Simulation summary

Compound; Space group; System; Functional; Remark; Highest-frequency Γ mode without LO–TO splitting [cm-1]; lab value
Ti2Si3C5; R3m; -; PET-OMAD-S (machine-learned potential); without LO-TO splitting; 828; -
Ga4AlP3As2; R3m; +3% biaxial strain in the (10-10) plane; DFT (PBEsol); without LO-TO splitting; 406; -
Ta2HfSiC4; P3m1; -; DFT (r2SCAN); without LO-TO splitting; 791; -
Ba2Nb2O7; C2/m; -; DFT (r2SCAN); without LO-TO splitting; 890; -
K2GeI4; I4/mmm; -; DFT (PBEsol); without LO-TO splitting; 106; -
Cd3ZnSeTe3; Pmm2; -; DFT (PBEsol); without LO-TO splitting; 184; -
CdS; P63mc; at 1.5 GPa; DFT (PBEsol); without LO-TO splitting; 306; CdS (F-43m): highest zone-centre phonon 246 cm⁻¹ (film, 4.1 nm, 100 K, in situ resonant Raman)
Hf3ZrN4; Pmm2; -; DFT (PBEsol); without LO-TO splitting; 657; -
NH4Al(CO3)(OH)2; Pnma; -; r²SCAN+rVV10; without LO-TO splitting; 3590; -
Ge3SiO8; Pmmm; -; PET-OMAD-S (machine-learned potential); without LO-TO splitting; 849; -
Al3P2Sb; P3m1; -2.4% uniaxial strain along [11-20]; DFT (r2SCAN); without LO-TO splitting; 445; -
Hf2VIrO8; Cmm2; -; PET-OMAD-S (machine-learned potential); without LO-TO splitting; 770; -
YbPd2Pt; P4/mmm; -; DFT (PBEsol); without LO-TO splitting; 179; -
BaCaGeBi; Pmmm; on the lattice of BaCaSnBi; hybrid DFT (HSE06); without LO-TO splitting; 139; -
HfSnS4; P2/m; -; r²SCAN+rVV10; without LO-TO splitting; 334; -
Ca2AlCrO5; Ima2; -; r²SCAN+U; without LO-TO splitting; 822; -